Calculated properties

MACE-MPA-0 (machine-learned potential) run on tetragonal Sc4AsS3 [I4/mmm] finished: atomic volume = 18.4 Å^3/atom
r2SCAN run on rhombohedral Mg4Pd5Sb4 [R3m] (remark: metallic, and in good metals electrons carry most of the heat) finished: Pugh's ratio B/G = 2.82, longitudinal sound velocity v_L = 4.41 km/s, shear wave velocity = 2.17 km/s, Debye sound velocity v_D = 2.43 km/s, Debye temp. = 268 K, κ_L,min = 0.67 W/mK [lab value: MgPd1.25Sb (alloy, F-43m): Debye temperature 287 K (calorimetric, low-temperature heat capacity)]
r2SCAN+U run on triclinic CaNiP2O7(101) [P-1], outermost layer 2 O, subsurface Ni finished: surface energy = 0.47 J m⁻²
rev-vdW-DF2+SOC run on trigonal MnSbTe [P3m1] finished: net spin moment = 0.91 μB per atom
r2SCAN run on orthorhombic Ba3Sr4O7 [Immm], absolute temperature 300 K finished: frequency at which the normalised accumulated lattice thermal conductivity reaches 50% = 54 cm-1, frequency at which the normalised accumulated lattice thermal conductivity reaches 90% = 236 cm-1
r2SCAN run on monoclinic ordered TiGe0.75Si0.25 [P21/m], absolute temperature 300 K finished: frequency at which the normalised accumulated lattice thermal conductivity reaches 50% = 80 cm-1, frequency at which the normalised accumulated lattice thermal conductivity reaches 90% = 208 cm-1
HSE06 run on FeP3O9 [Cc], (010) surface, ending in FeO over O, from the bulk band edges finished: surface electron affinity (EA) = 6.14 eV
HSE06 run on FrNa2Bi, (010) film, about 8 Å thick (on the ordered crystal's own axes) finished: computed smallest valence-to-conduction band gap at the same k-point = 0.586 eV